We ran DFT-r2SCAN on tetragonal BeCo3U2Si4 in P-4m2 and found that its cell volume per atom is 14 A^3/atom.

We ran DFT-r2SCAN on monoclinic V2TaLa3O12 in C2/c and found that its cell volume per atom is 14 A^3/atom.

When monoclinic HfTlRbS3 in P2_1/m is calculated with r2SCAN+rVV10, the cell volume per atom is 26 A^3/atom.

We ran PET-OMat-S (machine-learned potential) on tetragonal Ir3MoZr4 in I4/mmm and found that its cell volume per atom is 18 A^3/atom.

Experimentally, ZnAl2O4 (Fd-3m) has a volume of 9.44 Å³/atom (diffraction). We ran DFT (LDA) on zinc aluminate spinel in Fd-3m and found that its cell volume per atom is 9 A^3/atom.

Measurements on NpOI (P4/nmm) find a volume of 25.14 Å³/atom (diffraction). When NpOI in P4/nmm is calculated with r2SCAN+rVV10, the cell volume per atom is 25 A^3/atom.

When monoclinic V3RbO8 in P2_1/m is calculated with DFT-r2SCAN, the cell volume per atom is 14 A^3/atom.

When a randomly substituted solid solution of NbxTb1−xB2 (x = 0.25) in P6/mmm is calculated with DFT-r2SCAN, the cell volume per atom is 11 A^3/atom.